First-principles data

Conduction-band electrons in HfGa2 [I41/amd, No. 141] was studied in HSE06 with spin–orbit coupling, where its Seebeck coefficient α for a doping density of 1e+18/cm³ at 600 K equals 7 μV/K, its Seebeck coefficient α for a doping density of 1e+19/cm³ at 600 K equals 7 μV/K and its Seebeck coefficient α for a doping density of 1e+21/cm³ at 600 K equals 9 μV/K.
Sr8P5H [I-4, No. 82] was studied in r2SCAN+rVV10, where its mean Bader charge on strontium atoms equals 1.38 e, its mean Bader charge on phosphorus atoms equals -2.05 e and its mean Bader charge on hydrogen atoms equals -0.82 e.
In2U3Se6 [C2/m, No. 12] was studied in r2SCAN+rVV10, where its mean In Bader volume equals 30.4 Å^3, its mean U Bader volume equals 21.8 Å^3 and its mean Se Bader volume equals 35.1 Å^3.
A substitutional As impurity at the Se site (AsSe) (next to 3 Cu and 1 Hf) in Cu2HfSe2Te [P-1, No. 2] (sublattice concentration 1/8) was studied in r2SCAN meta-GGA, where its cell parameter a equals 3.912 angstrom, its length of lattice vector b equals 7.190 angstrom, its lattice constant c equals 10.13 angstrom, its mean dopant-site bond length (CN = 4) equals 2.442 angstrom and its volume change per atom equals -0.804 %.
Within r2SCAN meta-GGA, Ti3NiIr2Al3 [P-62m] is found to have an electron occupation of the 3d subshell per titanium atom of 2.8, a centroid of the occupied Ti 3d PDOS (E_F = 0) of -2.31 eV, an electron occupation of the 3d subshell per nickel atom of 8.9, a centroid of the occupied Ni 3d PDOS (E_F = 0) of -2.40 eV, an electron occupation of the 5d subshell per iridium atom of 8.0 and a centroid of the occupied Ir 5d PDOS (E_F = 0) of -3.49 eV.
Within HSE06 hybrid DFT, ordered Mg0.8Hg0.2S [R3m, No. 160] is found to have a calculated direct band gap of 2.312 eV.
A substitutional W impurity at the Mo site (W_Mo) (next to 6 S) in MoVS3Te [P-6m2, No. 187] (sublattice concentration 1/6) was studied in r2SCAN+D3(BJ), where its ΔE_sub equals 0.18 eV.
Within r2SCAN+rVV10, the Fr4HgSb2(10-11) surface [R-3m, No. 166] is found to have a surface energy γ of 0.20 J/m².
KTaS4 [C2/c] was studied in r2SCAN+rVV10, where its electron effective mass for density of states calculations equals 0.61 m_e, its N_c at room temperature equals 1.2e+19 per cm³, its energy distance from the lowest conduction band to the next equals 0.77 eV, its valence-band hole effective mass equals 2.1 m_e, its density of states effective mass of holes equals 3.8 m_e and its effective density of states for holes at room temperature equals 1.8e+20 per cm³.
Within optPBE-vdW, Rb2Au6Se3S [Cm, No. 8] is found to have a calculated direct band gap of 1.829 eV.
La2Rh3PdSi4 [P-4m2, No. 115] was studied in r2SCAN meta-GGA, where its mean Bader charge on lanthanum atoms equals 1.58 e, its mean Bader charge on rhodium atoms equals -1.18 e, its mean Bader charge on palladium atoms equals -0.76 e and its mean Bader charge on silicon atoms equals 0.28 e.
Conduction-band electrons in AgMgAlF6 [P-31c, No. 163] was studied in HSE06 with spin–orbit coupling, where its (PF/τ)_max (300 K) equals 3.1 ×10¹⁰ W/(m K² s).
gallium sesquisulfide [R-3m, No. 166] was studied in MS-B86bl, where its calculated band gap E_g equals 0.46 eV. When Ga2S3 (monoclinic, Cc) is measured, the band gap is 3.05 eV (single crystal, 300 K, thermoreflectance).
Cd4SeTeS2 [Amm2, No. 38] (ε_biax = -0.8% in the (100) plane) was studied in PET-OMat-S+D3(BJ) (machine-learned potential), where its mean atomic volume equals 28.1 Å3/atom.
BiTiWO6 [C2, No. 5] was studied in r2SCAN+U, where its effective density of states for holes at room temperature equals 2e+20 per cm³, its energy offset ΔE to the next same-spin valence band equals 0.27 eV and its separation of the valence-band edges of the two spin channels equals 1.16 eV.
Within r2SCAN meta-GGA, Cs3Li2GaMo4O16 [I-42d] is found to have an electron effective mass for density of states calculations of 3.4 m_e, a N_c at room temperature of 1.6e+20 per cm³, an energy distance from the lowest conduction band to the next of 0.01 eV, a density of states effective mass of holes of 27 m_e, an effective density of states for holes at room temperature of 3.4e+21 per cm³ and a VB1–VB2 splitting of 0.00 eV.
Ba3Bi2O8 [R-3m, No. 166] was studied in r2SCAN shifted to the HSE06 gap, where its photon energy hν at the 1 per micron onset of direct absorption equals 2.98 eV, its calculated optical absorption onset relative to E_g equals 0.04 eV, its photon energy hν at the 10 per micron onset of direct absorption equals 3.55 eV, its linear absorption coefficient (direct transitions, 589 nm) equals 0.00 per μm and its maximum theoretical PV efficiency for a 0.5-micrometer-thick absorber (direct absorption only) equals 4.9 %.
Within DFT-LDA, ordered InSb0.2As0.8 [I4/mmm, No. 139] is found to have a mean atomic volume of 23.3 Å3/atom.
Within HSE06 hybrid DFT, NaBiHf2O6 [Imm2] (remark: without LO-TO splitting) is found to have a highest-frequency Γ mode without LO–TO splitting of 804 cm⁻¹.
Within r2SCAN meta-GGA, CrAl3 [Pm-3m] is found to have a DOS at E_F of 0.31 per eV per atom.
Within r2SCAN meta-GGA, SmPdZn [P-62m, No. 189] is found to have a DOS at E_F of 0.66 per eV per atom.
Within MACE-MPA-0 (machine-learned potential), Hf2ZrN [Cmmm, No. 65] (uniaxial strain ∥ [010]: +2.4%, transverse dimensions constant) is found to have a ΔE vs. the undeformed cell of 7.302 meV atom⁻¹ and a longitudinal stress in uniaxial tension (+) or compression (−) of 5.435 GPa.
In5Bi3 [I4/mcm, No. 140] was studied in r2SCAN+rVV10, where its ω_p,a equals 4.29 eV, its ħω_p,b equals 4.29 eV, its plasma energy along the c direction equals 3.79 eV and its max. eigenvalue of the ω_p tensor equals 4.29 eV.
Within r2SCAN meta-GGA, MnIr8 [I4/mmm, No. 139] is found to have a calculated E_gap with SO coupling of 0.00 eV.